When Mo/ZnTe(001) is calculated with r2SCAN with HSE06 band edges (remark: this method failed a lab check: a barrier's change between two contacts on one III–V crystal; this method failed a lab check: a barrier's change between two nitrides or other such compounds on Si or Ge), the electron Schottky barrier is 1.41 eV and the hole Schottky barrier is 0.545 eV. We ran DFT-r2SCAN on a neutral O vacancy in Mg2ZrO4 (space group Fd-3m) (28-atom cell, from the pure elements) and found that its E_f is 6.98 eV. We ran r2SCAN+D3(BJ)-ATM on the Bi2NaNbO6(010) surface (space group P2_1/c, #14) (6.0 Å film) and found that its surface ionization potential is 6.17 eV. We ran r2SCAN, from the Fermi surface on Al4Cu15Sn (space group P4/mmm, #123) and found that its direction-averaged plasma frequency is 7.52 eV. When BiS2Sc (space group R-3m, #166) is calculated with DFT-r2SCAN, the modulus of rigidity is 21.8 GPa, the Young's modulus E is 58.9 GPa, the Poisson's ratio ν is 0.35, the D_calc is 5.34 g/cm3, the B is 62.7 GPa and the universal elastic anisotropy (A_U) is 5.4. When Na3Nd2SmTe6 (space group C2/m, #12) is calculated with r2SCAN+rVV10, the hole effective mass along the b axis is 0.48 m_0, the hole effective mass along [100] is 0.48 m_0 and the hole effective mass m_h* normal to the (001) plane is 1.4 m_0. When Fr5HI4 (space group I4, #79) is calculated with r2SCAN+rVV10, the average QTAIM charge of Fr is 0.81 e, the average QTAIM charge of H is -0.77 e and the average QTAIM charge of I is -0.82 e. We ran r2SCAN+rVV10 on Br10CoPm6 (space group P-1, #2) (remark: 4f levels left out) and found that its energy above the convex hull is 0.0 meV/atom, its D_calc is 5.22 g/cm3 and its total moment (4f moments not included) is 0.00 μB per formula unit. When rock salt calcium monosulfide is calculated with DFT-HSE06 (remark: without LO-TO splitting), the highest phonon wavenumber at q = 0 (without LO–TO splitting) is 225 cm-1. Experimentally, it has a highest zone-centre phonon of 229 cm⁻¹ (single crystal, infrared reflection). We ran DFT-r2SCAN on CdF6LiSb (space group P312, #149) and found that its energy above the convex hull is 103 meV/atom, its cohesion energy is 3.71 eV per atom, its D_calc is 4.78 g/cm3 and its ΔE_f with SOC is -2.535 eV per atom. When MgHgSe2 (space group Cm) (at 300 K) is calculated with r2SCAN+rVV10, the median free path of the heat carriers is 7.3 nm, the median group velocity of heat-carrying phonons is 1.6 km/s and the τ_median of heat-conducting phonons is 4.4 ps. We ran DFT-PBEsol on F6MgZn2 (space group P-31m, #162) (at 4 GPa) and found that its lowest ω_opt(Γ) (< 0 if imaginary) is 71.54 cm-1, its average ε_∞ is 2.419, its n_avg (long-wavelength limit, mean over directions) is 1.555 and its birefringence Δn (n_e − n_o) is -0.047. We ran DFT-r2SCAN on Ga3RuSc3Sn2 (space group P-62m, #189) and found that its worst-axis ρ_0λ is 57.3 ×10⁻¹⁶ Ω m². When IrZr2 (space group Pnma, #62) is calculated with DFT-r2SCAN, the V/N is 20.5 A^3/atom. When C6Mo2NbSi3 (space group P3m1, #156) is calculated with DFT-HSE06 (remark: doubtful: it includes the strain energy of another functional's geometry), the E_form is 0.10 eV per atom. When AsBaPt3 (space group Cmcm, #63) is calculated with DFT-r2SCAN, the magnitude of the As quadrupole coupling constant is 48.6 MHz and the highest ν_NQR(As) is 26.8 MHz. We ran r2SCAN with HSE06 band edges on a V_Ba center in Ba2O6SeSr (space group Fm-3m, #225) and found that its number of unpaired electrons in the +2 charge state is 2, its number of unpaired electrons in the +1 charge state is 1, its number of unpaired electrons in the 0 charge state is 0.00, its number of unpaired electrons in the -1 charge state is 1 and its number of unpaired electrons in the -2 charge state is 0.00. When Ba2Ge3Pt (space group Fmmm, #69) is calculated with the bands' velocities (r2SCAN, with PBEsol's spin-orbit correction), the ħω_p (r2SCAN, incl. any SOC correction) is 2.16 eV. When F8O5Y6 (space group C222, #21) is calculated with r2SCAN shifted to the HSE06 gap, the direct absorption onset at α = 1 μm⁻¹ is 7.08 eV, the theoretical offset of the absorption onset above the band gap is 0.39 eV, the direct absorption onset at α = 10 μm⁻¹ is 7.51 eV, the α_dir(589 nm) is 0.00 per μm and the photovoltaic efficiency limit of a 0.5 μm film from direct optical transitions is 0.0 %. We ran DFT-r2SCAN on Ba4O8RhSb (space group Cmmm, #65) and found that its conduction-band density-of-states effective mass is 2.3 m_0, its effective density of states at the conduction band edge at 300 K is 8.7e+19 per cm³, its gap to the next-higher conduction band is 2.12 eV, its hole eff. mass is 3.2 m_0, its hole DOS effective mass is 4.5 m_0 and its N_v at 300 K is 2.4e+20 per cm³. We ran DFT-HSE06 on NaAgO (space group I4/mmm) and found that its E_form is -0.79 eV per atom. We ran r2SCAN, against HSE06's band edges on a H_i center in AlLiMgSe3 (space group Cm, #8) and found that its donor ionisation energy (E_C − E_D) is 1.40 eV, its ionization energy of the deepest defect level, measured from the nearer band edge is 1.40 eV, its acceptor CTL w.r.t. VBM is 1.70 eV and its formation energy of H_i⁺ at the VBM is 0.16 eV. When a 2D slab of Bi5SbSe2Te7 (space group Cm, #8) (1 layer) is calculated with HSE06+D3, the cleavage energy is 0.25 J/m². When BrCeO2Sr (space group Cmc2_1, #36) is calculated with r2SCAN+U, the E_form is -3.22 eV per atom.